Computed values

According to HSE06, Tl$_2$HfTe$_3$ (P2$_1$/m) has a magnetic moment per atom of 0.00 μ_B/atom.
When Mg2Si (Fm-3m) at ambient pressure is measured, the volume is 21.22 Å³/atom (diffraction). At the PET-MAD-S 1.6 (machine-learned potential) level, antifluorite Mg$_2$Si (under 3 GPa) shows an atomic volume of 20.2 Å³ per atom.
According to r2SCAN, a (10$\bar{1}$2)-oriented MoN$_2$ surface (P6$_3$/mmc) (top layer MoN$_2$, then MoN$_2$) has a surface energy σ of 2.74 J/m².
At the r2SCAN level, ErUC2 (R-3m) shows an atomic volume of 15.8 Å³ per atom.
According to HSE06, Ba on Hf's site next to Mg on Hf's site in monoclinic HfO2 (P21/c) (remark: the host may rearrange around Ba_Hf–Mg_Hf(0); the host may rearrange around Ba_Hf(+1); a lower state of Ba_Hf(+1) may be missing; the host may rearrange around Mg_Hf(+2)) has a complex binding energy (Fermi level at the host's own trapped hole's level, positive if bound) of 0.50 eV.
According to r²SCAN+U, FeAs$_2$O$_6$ (C2/m) (calculated at 600 K) has an a-axis κ$_{ph}$ within one 100 nm crystallite of 7.9 W/m·K, a lattice thermal conductivity κ$_L$ of an individual 100 nm crystallite along the b axis of 7.5 W/m·K and a c-axis lattice thermal conductivity of a single 100 nm grain of 3.4 W/m·K.
At the r2SCAN level, Ag$_5$AuF$_8$ (I$\bar{4}$) shows an incompressibility K of 48.4 GPa.
At the r2SCAN level, Cr$_4$RhPd (F$\bar{4}$3m) shows a main component V$_{zz}$ of the EFG tensor at Pd of -2.02 ×10²¹ V/m², an asymmetry parameter of the electric field gradient at Pd of 0.00, a Pd quadrupolar coupling constant C$_Q$ (absolute value) of 32.2 MHz and a highest Pd NQR frequency of 9.67 MHz.
At the r2SCAN level, MoNi$_7$ (Fm$\bar{3}$m) shows a N(E) within ~0.2 eV of E$_F$ of 1.034 states/eV per atom, a spin polarisation in the vicinity of the Fermi level of -33.27 % and a maximum local spin moment of 0.909 μB.
At the r²SCAN+rVV10 level, Cmcm ScSi(010) on P-6m2 WC(10-11) shows an interfacial work of separation of 3.06 J/m², a closest atomic contact across the interface of 1.97 Å and a contact potential difference Φ(ScSi) − Φ(WC) of -1.54 eV.
At the r2SCAN level, La8Ir4In (C2/m) shows a main component V$_{zz}$ of the EFG tensor at In of -4.90 ×10²¹ V/m², an asymmetry parameter of the electric field gradient at In of 0.87, an In quadrupolar coupling constant C$_Q$ (absolute value) of 91.5 MHz and a highest In NQR frequency of 14.3 MHz.
According to HSE06, BiIn$_{16}$V$_{15}$O$_{64}$ (P1) has a computed energy gap including spin-orbit interaction of 3.42 eV.